DFT results

Q: What does DFT (r2SCAN) give for Ba2Os3Ir9P4 (barium osmium iridium phosphide) in I4mm?
A: The density ρ is 14.43 g/cm³, the atomization energy per atom is 6.40 eV atom⁻¹ and the electronic density of states at the Fermi level N(EF) is 0.58 per eV per atom.

Q: What does hybrid DFT (HSE06) give for Na2BeSnS4 in I-4?
A: The calculated direct gap Eg^dir is 3.45 eV.

Q: What does DFT (r2SCAN) give for the Co-Ir-Pt compound Co21Ir2Pt6 in C2/m?
A: The density ρ is 13.09 g/cm³, the formation energy ΔEcp relative to the most competing phases is 60 meV atom⁻¹, the atomization energy per atom is 5.13 eV atom⁻¹ and the electronic density of states at the Fermi level N(EF) is 0.85 per eV per atom.

Q: What does phonons at Γ and the response to a field (r2SCAN) give for SrCu2O2 in I41/amd (temperature: 300, bands: hse06, carriers: holes, doping: 19)?
A: The ε_static as supplied to AMSET is 13.5 and the effective phonon energy for polar optical scattering is 29 meV.

Task: estimate the DFT (r2SCAN) result for NaBeAs (sodium beryllium arsenide) in P63/mmc.
Answer: shear modulus G 38 GPa and Young's modulus of elasticity 89 GPa

Q: What does DFT (r2SCAN) give for YbFeGe (ytterbium iron germanide) in C2/m?
A: The ΔEf is -0.32 eV atom⁻¹.

Task: estimate the r2SCAN+rVV10 result for Tc3SnAs6 in Cmce.
Answer: net spin moment 0.00 Bohr magnetons per atom

Q: What does r2SCAN+U+rVV10 give for Br2ClTi in Cmcm?
A: The density ρ is 3.62 g/cm³ and the formation energy ΔEcp relative to the most competing phases is 47 meV atom⁻¹.

Q: What does hybrid DFT (HSE06) give for rhombohedral LaGaO3 in R-3c?
A: The net spin moment is 0.00 Bohr magnetons per atom.

Task: estimate the DFT (r2SCAN) result for Mn2Ni2GeAs in P-4m2.
Answer: ΔEf -0.34 eV atom⁻¹

Q: What does r2SCAN+rVV10 give for Cs2Rb3AgSb2 (cesium rubidium silver antimonide) in R-3m?
A: The ΔEf is -0.53 eV atom⁻¹.

Q: What does DFT (PBE) give for double perovskite BiF6NaRb2?
A: The net spin moment is 0.00 Bohr magnetons per atom.

Task: estimate the DFT (r2SCAN) result for the Mg-Pd-Pt-Cu compound Mg3Pd4Pt2Cu3 in P-4m2.
Answer: ΔEf -0.50 eV atom⁻¹

In experiments on O2Ti (I41/amd), the formation enthalpy is -941.4 kJ/mol (anatase, 298 K).
Q: What does DFT (PBEsol) give for anatase O2Ti in I41/amd?
A: The ΔEf is -3.11 eV atom⁻¹.

Task: estimate the r2SCAN+rVV10 result for TlInF2 (thallium indium fluoride) in P21/m.
Answer: net spin moment 0.00 Bohr magnetons per atom

In the lab, Li2O (Fm-3m) shows a density of 2.01 g/cm³ (288 to 293 K) and a cohesive energy of 279.7 kcal/mol.
Task: estimate the DFT (r2SCAN) result for Li2O (lithium oxide) in Fm-3m.
Answer: density ρ 2.08 g/cm³, formation energy ΔEcp relative to the most competing phases -315 meV atom⁻¹ and atomization energy per atom 3.98 eV atom⁻¹

In the lab, unstrained Re (P63/mmc) shows a resistivity of 17.5 μΩ cm (single crystal, in the basal plane, 275 K) and an electron–phonon coupling constant of 0.46 (by McMillan's formula, McMillan formula from Tc and Debye temperature). In the lab, unstrained Re (hcp, P63/mmc) shows a resistivity of 17.63 μΩ cm (single crystal, along c, 300 K).
Q: What does DFT (PBEsol) give for hcp Re in P63/mmc (-1.2% isotropic strain within the (0001) plane)?
A: The frequency of the lowest Γ-point optical mode (negative values denote imaginary frequencies) is 96.01 cm-1, the phonon-limited in-plane resistivity ρab at 300 K is 12.18 uOhm cm, the phonon contribution to the c-axis resistivity at 300 K is 8.587 uOhm cm, the EPC constant λ is 0.642 and the mean free path le of conduction electrons at 300 K is 6.263 nm.

Task: estimate the DFT (PBEsol) result for LaCu2Si2 in I4/mmm.
Answer: electronic DOS in a window of about ±0.2 eV centered on the Fermi energy 0.287 states/eV per atom

Task: estimate the DFT (PBE) result for Zn2PdO3 in P2/m.
Answer: ΔEf -1.03 eV atom⁻¹

Measurements on PdO (P42/mmc) at ambient pressure find a highest zone-centre phonon of 651 cm⁻¹ (single crystal, polarized Raman scattering).
Q: What does DFT (PBEsol) give for tetragonal PdO in P42/mmc (at 15 GPa) (remark: without LO-TO splitting)?
A: The ω_max(Γ) is 660 cm-1.

Task: estimate the DFT (PBEsol) result for the Y-Tl-Zn compound Y3Tl2Zn in P-3m1.
Answer: calculated Eg 0.00 eV

Q: What does WC give for cubic NSc (under uniaxial strain of +0.8% in the [110] direction)?
A: The electronic DOS in a window of about ±0.2 eV centered on the Fermi energy is 0.028 states/eV per atom.

Q: What does DFT (r2SCAN) give for hexagonal PZr?
A: The ρph(300 K) along the best-conducting direction (r2SCAN) is 25.46 uOhm cm, the ratio of the largest to the smallest principal resistivity calculated with r2SCAN is 1.74, the r2SCAN electron-phonon resistivity at 77 K in the Ziman approximation is 3.49 uOhm cm, the r2SCAN phonon-limited TCR at 300 K is 0.39 % per K, the τ_Drude (300 K, r2SCAN) is 16.0 fs and the unscreened plasma frequency ωp from the r²SCAN functional is 3.21 eV.

Measurements on bulk Cl6Rb2Sn (Fm-3m) find an optical gap of 4.42 eV (powder, diffuse reflectance).
Task: estimate the DFT (PBEsol) result for the vacancy-ordered double perovskite Cl6Rb2Sn(111) surface in Fm-3m (11.7 Å thick layer).
Answer: calculated lowest direct bandgap 2.660 eV